At the MACE-MPA-0+D3(BJ) (machine-learned potential) level, C$_3$H$_6$NSb in C2/c (at 2 GPa) (remark: doubtful: it relaxed to a cell whose proportions differ from the given one's by over 8%; without LO-TO splitting) shows a highest zone-center phonon frequency of 3139 cm-1.
According to r2SCAN + spin-orbit coupling, CaPb$_3$Br$_8$ in R-3m has a valence spin splitting of 0.00 meV, a valence spin splitting coefficient α of 0.00 eV Å, a conduction spin splitting of 0.00 meV and a conduction spin splitting coefficient α of 0.00 eV Å.
At the r2SCAN+rVV10 level, Ba$_2$BiInSe$_5$ in Pnma shows a formation energy of -1.41 eV/atom.
At the r2SCAN+U level, LaBiMn$_2$O$_6$ in Pmc2$_1$ shows a Curie temperature of 194 K, a mean field temperature of 322 K, a Curie Weiss temperature of 322 K and a magnon bandwidth of 90 meV. As measured, La0.5Bi0.5MnO3 (alloy, perovskite) has a Curie temperature of 80 K (glassy ferromagnet, short-range order, magnetization).
At the DFT-r2SCAN level, In$_3$GaN$_2$As$_2$ in Cmm2 shows a bulk modulus of 91 GPa.
At the WC level, NaCdTeI in R3m shows a volume of 31.2 Å³/atom.
According to revPBE+D3, CuFeSe$_2$ in P-42m (remark: D3 may have made this false) has a calculated band gap of 0.35 eV.
According to r2SCAN with HSE06 band edges, a palladium interstitial defect in baddeleyite-type HfO$_2$ has a unpaired electrons (charge +3) of 1, a unpaired electrons (charge +2) of 0.00, a unpaired electrons (charge +1) of 1, a unpaired electrons (charge 0) of 0.00 and a unpaired electrons (charge -2) of 0.00.
At the DFT-r2SCAN level, beta-BiKP2Se6 shows a refractive indices for light polarised (at θ = 10° from z and φ = 180° from x) of 2.597, a refractive indices for light polarised (at θ = 80° from z and φ = 0° from x) of 2.719 and a refractive indices for light polarised (along b) of 2.849.
At the DFT-r2SCAN level, beta-AgVO3 in Cm shows a mean electron effective mass of 4.00 m_e.
At the DFT-r2SCAN level, Ca$_2$Ru$_7$B$_8$ in P4$_2$/m shows a nearest neighbours (B–B) of 1.77 Å, a nearest neighbours (Ru–B) of 2.04 Å and a nearest neighbours (Ca–Ru) of 3.06 Å.
At the DFT-r2SCAN level, Sn8Ge7Si in P3m1 shows a density of states within about 0.4 eV of the Fermi level of 0.115 states/eV per atom.
According to DFT-r2SCAN, Ga(IO$_3$)$_3$ in P6$_3$ (at a temperature of 300 K) has a frequency below which heat is carried (50%) of 35 cm-1 and a frequency below which heat is carried (90%) of 92 cm-1.
According to r2SCAN+rVV10, Sr$_5$OSe$_4$ in I4 has an elastic constant (C16) of -7.5 GPa.
According to r2SCAN+rVV10, BiAs in Fm-3m has an electrons per atom (filled shells, As 4p) of 3.7 and a band centre from the Fermi level (filled shells, As 4p) of -2.80 eV.
According to r2SCAN+rVV10, Sn$_2$SeBr$_2$ in R-3m has a density of 5.10 g/cm³, an energy above competing phases of 61 meV/atom and a cohesive energy of 3.12 eV/atom.
According to DFT-r2SCAN, TiFeNi$_6$ in P4/mmm has a shear modulus of 104 GPa, a Young's modulus of 268 GPa, a Poisson ratio of 0.29, a density of 8.50 g/cm³, a hydrostatic bulk modulus of 213 GPa and a universal anisotropy index of 0.67.
At the PET-OMat-S (machine-learned potential) level, Co4CuAl3 in P4mm (remark: without LO-TO splitting) shows a highest zone-center phonon frequency of 380 cm-1.
At the DFT-r2SCAN level, LiSrRuF$_6$ in P312 shows a distance to the next valence band of its spin of 0.00 eV and a distance to the valence top of the other spin of 0.41 eV.
According to DFT-HSE06, a sulfur-for-fluorine substitution in NH$_4$CsF$_2$ in Pnma (Wyck. 4c, x/a = 0.26, y/b = 0.25, z/c = 0.5) (remark: further charges may be stable) has a transition level above valence band (+3/+1) of 2.36 eV, a transition level below conduction band (+3/+1) of 5.35 eV, a transition level above valence band (+1/0) of 3.36 eV, a transition level below conduction band (+1/0) of 4.36 eV, a transition level above valence band (0/-1) of 4.35 eV and a transition level below conduction band (0/-1) of 3.37 eV.
According to DFT-r2SCAN, GaTaO$_4$ in Pnc2 has a largest shear thickness coupling k2 of 11.5 %, a largest clamped film e31f of 1.81 C/m² and a largest harvesting figure of 15.4 GPa.
At the DFT (LDA) level, SrCa4Bi2O2 in Pmm2 (remark: doubtful: it includes the strain energy of another functional's geometry) shows an energy of mixing from Sr5Bi2O2 and Ca5Bi2O2 in the P4/mmm structure of 10.88 meV/atom.
At the DFT-r2SCAN level, Ti2Co12P7 in P-6 shows a shear modulus of 112 GPa, a Young's modulus of 290 GPa, a Poisson ratio of 0.29, a density of 7.29 g/cm³, a hydrostatic bulk modulus of 231 GPa and a universal anisotropy index of 0.03.
According to DFT-r2SCAN, Ti$_4$AgIn in Cmmm has a unscreened plasma energy of free electrons of 3.28 eV, a lowest plasmon of 12.96 eV, a plasmonic quality −ε1/ε2 at 633 nm of 0.01, a sunlight absorbed by an opaque piece of 40 %, a daylight through a 10 nm film of 19 % and a width of hyperbolic range of 0.00 eV.
According to DFT-r2SCAN, In$_6$NPSb$_4$ in Pmm2 has a formation energy of -0.12 eV/atom.
According to DFT-r2SCAN, Mg3HgTe4 in P-43m has a net magnetic moment of 0.00 μB/atom.
At the DFT-HSE06 level, the (100) facet of BeZn$_2$Te$_3$ in Imm2 (4.2 Å thick film) shows a surface ionization energy of 5.98 eV.
According to DFT-HSE06, Rb$_3$NdHo$_2$Te$_6$ in C2/m (remark: 4f levels left out) has a calculated band gap of 1.93 eV.
According to DFT-PBEsol, Mo2SnC in P-6m2 has an elastic constant C13 of 140.1 GPa, an elastic constant C33 of 377.3 GPa, an elastic constant C44 of 115.5 GPa, a Drude plasma energy (mean over directions) of 5.578 eV, a Drude plasma energy (in the basal plane) of 6.099 eV and a Drude plasma energy (along c) of 4.353 eV.
At the DFT-r2SCAN level, Y$_4$N$_2$O$_3$ in C2/m shows a density of 5.070 g/cm³, a mean distance to the nearest neighbour of 2.244 Å, a lattice constant a of 11.25 Å, a lattice constant b of 3.420 Å, a lattice constant c of 8.736 Å and a β of the conventional cell of 122.8 °.
According to PBEsol ΔSCF, scaled to measurement, YOF in P21/c has an estimated energy of Ce³⁺'s lowest 4f-5d absorption of 3.58 eV.
According to DFT-HSE06, SnO$_2$ in Cc has a shortest distance from Sn to another atom of 1.922 Å.